Calculations on Hf$_5$Si$_3$N (P6$_3$/mcm) with r2SCAN+rVV10 yield a theoretical density of 11.39 g/cm^3, a decomposition energy ΔE$_d$ (compound minus competing phases) of -17 meV/atom, a cohesive energy of 6.99 eV/atom and a D(E$_F$) of 0.30 per eV per atom.
With r2SCAN+rVV10, we obtain for 2H-lanthanum dibromide (at T = 300 K) a Λ$_{median}$ of heat-carrying phonons of 36 nm, a median speed of heat-carrying phonons of 1.7 km s⁻¹ and a median relaxation time τ of the heat carriers of 16 ps.
Calculations on TaMo$_5$ (C2/m) with r2SCAN meta-GGA yield an interband contribution to ε$_2$ at 0.5 eV of 39, an interband contribution to ε$_2$ at 0.75 eV of 26, an interband contribution to ε$_2$ at 1 eV of 28, an interband contribution to ε$_2$ at 1.25 eV of 31, an interband contribution to ε$_2$ at 1.5 eV of 31 and an interband contribution to ε$_2$ at 2 eV of 28.
With r2SCAN meta-GGA, we obtain for the crystalline AgZr/a-HfO$_2$ interface (remark: a learned potential made the glass) a work function of the metal surface exposed by separating the interface of 3.510 eV and an unrelaxed W$_{sep}$ of 2.873 J/m^2.
Calculations on Zr$_7$Ru$_3$ (P6$_3$mc) with r2SCAN meta-GGA yield a CIE L* of 82, an a* value of -2, a colour coordinate b* of 1 and a CIELAB chroma C* of 2.
With r2SCAN meta-GGA, we obtain for Y$_2$ScRh$_3$ (P4/mmm) an elastic shear modulus of 40.2 GPa, a modulus of elasticity in tension of 109 GPa, a Poisson's ratio of 0.36, a theoretical density of 7.83 g/cm^3, an incompressibility K of 126 GPa and a universal elastic anisotropy (A$_U$) of 0.09.
Calculations on Hf$_2$CoGa (P2$_1$/m) with r2SCAN meta-GGA yield an unsigned quadrupole coupling constant (QCC) of Ga of 32.9 MHz and a highest NQR transition frequency for Ga of 16.7 MHz.
Calculations on ScZrRhPd (F-43m) with r2SCAN meta-GGA yield a Pd 4d orbital occupancy per atom of 9.2 and a mean energy of the filled palladium 4d states measured from the Fermi level of -3.96 eV.
Calculations on N incorporated on the O sublattice in calcium orthostannate (Pbam) (4g site at (0.23, 0.05, 0), under growth conditions most favorable to the defect) with r2SCAN with HSE06 band edges yield a defect formation energy at mid-gap of 2.94 eV.
With r2SCAN meta-GGA, we obtain for Th$_2$Au (I4/mcm) a width of the photon-energy range with hyperbolic dispersion of 0.00 eV and an average interband ε₂ between 800 and 2500 nm of 71.
With DFT (PBEsol), we obtain for Zr5Te6 (P-3m1) a mean atomic volume of 25.0 Å3/atom.
Calculations on ordered K$_{0.5}$Na$_{0.5}$GaTe$_2$(111) (C2/c) (against: water) with r2SCAN+rVV10 (remark: a learned potential puts a cut that couldn't be used 0.07 J/m² lower) yield a surface ionisation energy I at the semilocal level of 4.83 eV and a surface electron affinity (semilocal DFT) of 3.37 eV.
With r2SCAN meta-GGA, we obtain for AgAlCr4S8 (F-43m) a calculated smallest direct gap of 1.68 eV.
Calculations on monolayer MoS2 on Ru(0001) with r2SCAN+rVV10 yield an unrelaxed work of adhesion of 1.75 J/m^2, an interface distance d of 2.26 Å, a contact work function of 5.07 eV and a change in E$_{vac}$ after adding the 2D layer of -0.248 eV.
Calculations on amorphous Sb6Se94 with r2SCAN+rVV10 (remark: a learned potential made the glass) yield a mass per unit volume of 4.38 g/cm^3.
Calculations on EuThTe$_6$ (Amm2) with r2SCAN+rVV10 yield a J$_s$ of 0.30 T and a spin polarization at the Fermi level of 64 %.
With r2SCAN+rVV10, we obtain for Cu$_2$Ga$_2$Se$_7$Cl$_8$ (C2/c) a conduction-band mass along the layers of 2.6 m₀, an electron density-of-states effective mass of 8.1 m₀, a conduction band effective density of states N$_c$ at 300 K of 5.8e+20 cm⁻³, a ΔE to next CB of 0.00 eV, a hole effective mass m$_h$* of 4.8 m₀ and an effective hole mass in the layer plane of 4.1 m₀.
Calculations on CaMgSe$_2$ (R$\bar{3}$m) with r2SCAN meta-GGA yield a m$_e$* in the ab plane of 0.46 m₀ and a c-axis electron effective mass of 0.44 m₀.
Calculations on Ni2Sn (Fd-3m) with PBEsol+SOC yield a calculated VBM–CBM gap of 0.00 eV.
With r2SCAN meta-GGA, we obtain for PdPtAuIn (Pmmm) a spectral reflectance R(λ) at 450 nm of 54 %, a spectral reflectance R(λ) at 550 nm of 62 %, a spectral reflectance R(λ) at 633 nm of 64 % and a spectral reflectance R(λ) at 650 nm of 65 %.
Calculations on C14 Laves phase ThMn$_2$ with r2SCAN meta-GGA yield a Th 6d orbital occupancy per atom of 3.4, a mean energy of the filled thorium 6d states measured from the Fermi level of -1.98 eV, a Th 5f orbital occupancy per atom of 0.5, a mean energy of the filled thorium 5f states measured from the Fermi level of -1.22 eV, a Mn 3d orbital occupancy per atom of 5.5 and a mean energy of the filled manganese 3d states measured from the Fermi level of -3.16 eV.
Calculations on Tl2CoMnCl6 (P-1, No. 2) with r2SCAN+U yield a Mn-site V$_{zz}$ of 0.38 ×10²¹ V/m², an EFG asymmetry parameter η at the Mn site of 0.05, an unsigned quadrupole coupling constant (QCC) of Mn of 3.01 MHz and a highest NQR transition frequency for Mn of 0.902 MHz.
Calculations on digallium pentatelluride (I4/m) with HSE12 yield a calculated minimum vertical band gap of 1.913 eV. Experiment gives Ga2Te5 (I4/m) a smallest direct gap of 1.36 eV (film, optical absorption corrected for scattering).
Calculations on BaTi$_4$Te$_8$ (R$\bar{3}$m) with r2SCAN+rVV10 yield a net magnetization of 0.16 μB/atom.
With r2SCAN+rVV10 with HSE06 band edges, we obtain for Mo$_3$B$_2$(201) on a cubic carbon(110) substrate (remark: this method failed a lab check: a barrier's change between two metals on one substrate) a Φ$_{Bn}$ of 4.28 eV and a Φ$_{Bp}$ of 1.03 eV.
With r2SCAN meta-GGA, we obtain for MnIn (P6/mmm) (+2% axial strain along [11$\bar{2}$0] at fixed cross-section) a lowest zone-center optical phonon frequency (negative if imaginary) of 56.43 1/cm.
With r2SCAN meta-GGA, we obtain for luzonite-type In$_{0.25}$Ga$_{0.75}$P a stiffness coefficient c$_{11}$ of 128 GPa, a stiffness coefficient c$_{12}$ of 58.6 GPa and a stiffness coefficient c$_{44}$ of 63.2 GPa.
With r2SCAN meta-GGA, we obtain for YCu2Ga3 (P6/mmm) an unscreened plasma frequency of 5.09 eV, an rms electron group velocity at E$_F$ of 7.99 ×10⁵ m/s, a ρ·λ of 15.6 ×10⁻¹⁶ Ω m², a plasma frequency along the direction where it is lowest of 4.89 eV, a Drude plasma energy (maximum over directions) of 5.19 eV and a ρλ product along the best axis of 14.9 ×10⁻¹⁶ Ω m².
Calculations on SrSbF (P2$_1$/m) with r2SCAN+rVV10 yield a DOS at the Fermi level of 0.12 per eV per atom.
Calculations on Rb$_2$N$_2$Cl (C2/m) with r2SCAN+rVV10 yield a heat of formation of -1.05 eV/atom.
Calculations on MnSn2 (I4/mcm) (-1.2% biaxial strain in the (110) plane) with PBEsol+DMFT yield a highest long-lived on-site d-electron moment in the paramagnetic (PM) phase of 2.927 μB and a maximum short-time (τ = 0) d-shell moment of 3.236 μB.
With r2SCAN meta-GGA, we obtain for Rb$_2$Sn(PO$_4$)$_2$ (P$\bar{3}$) an elastic shear modulus of 23.3 GPa, a modulus of elasticity in tension of 60.0 GPa, a Poisson's ratio of 0.29, a theoretical density of 3.79 g/cm^3, an incompressibility K of 46.7 GPa and a universal elastic anisotropy (A$_U$) of 1.0.